Computed values

| formula | space group | method | result | lab value |
|---|---|---|---|---|
| Bi4 O12 Ti3 | No. 9 | DFT-r2SCAN | density 7.96 g/cm³; energy above competing phases -14 meV/atom; cohesive energy 5.30 eV/atom | Bi4 O12 Ti3 (phase not stated): density = 7.85 g/cm³ (298 K, orthorhombic crystals) |
| O8 Ta2 Zn3 | No. 15 | DD-r2SCANH with spin-orbit coupling | calculated band gap 6.47 eV | band gap = 4.5 eV (powder, UV-Vis diffuse reflectance) |
| Ca4ScNb3N8 | R-3m | DFT-r2SCAN | field gradient Vzz (Sc) 0.57 ×10²¹ V/m²; field gradient's asymmetry (Sc) 0.00; quadrupole coupling size (Sc) 3.04 MHz; highest NQR line (Sc) 0.652 MHz; field gradient Vzz (Nb) 3.20 ×10²¹ V/m²; field gradient's asymmetry (Nb) 0.04 | - |
| Rb2Sc2PaSe6 | C2/m | r2SCAN+rVV10 | energy above hull 0.0 meV/atom; cohesive energy 4.83 eV/atom; density 4.75 g/cm³; formation energy with spin-orbit coupling -1.812 eV/atom | - |